| compound | symmetry | method | result | experiment |
|---|---|---|---|---|
| Si2H6Se | P43212 | r2SCAN+rVV10 | minimum Si–H interatomic distance 1.48 Å; minimum Si–Se interatomic distance 2.29 Å | - |
| Sr2InSbO6 | C2/m | HSE06 hybrid DFT | computed band gap 3.50 eV | Sr2InSbO6 (P21/c): optical gap 4.0 eV (roughly, leaving aside a weak absorption at lower energies, at room temperature, by diffuse reflectance, on a powder) |
| intermetallic Ti2Cu3 | I4/mmm | r2SCAN meta-GGA | largest on-site spin moment (sphere-integrated) 0.48 μ_B | - |
| Sr2NpS4 | Pbam | HSE06 hybrid DFT | computed band gap 2.50 eV | - |